Calculated properties

[r2SCAN meta-GGA] SrCd2Si2 (I4/mmm): density of states N(E) averaged over approximately E_F ± 0.2 eV = 0.218 states/eV per atom
[r2SCAN meta-GGA] face-centered cubic Ni: density of states N(E) averaged over approximately E_F ± 0.2 eV = 1.255 states/eV per atom, average v_F = 3.490 10⁵ m/s, degree of spin polarisation around E_F = -77.41 %, maximum site-projected spin moment = 0.738 μ_B; vs expt.: ordered moment = 0.6 μB (for Ni, reduced to saturation at 0 K)
[DFT-LDA] tetragonal ordered CdS0.5Se0.25Te0.25 (P4mm) (remark: doubtful: it relaxed to a cell whose proportions differ from the given one's by over 8%): density of states N(E) averaged over approximately E_F ± 0.2 eV = 0.134 states/eV per atom
[DFT-LDA] antifluorite Mg2Sn (Fm-3m), at 1 GPa: density of states N(E) averaged over approximately E_F ± 0.2 eV = 0.068 states/eV per atom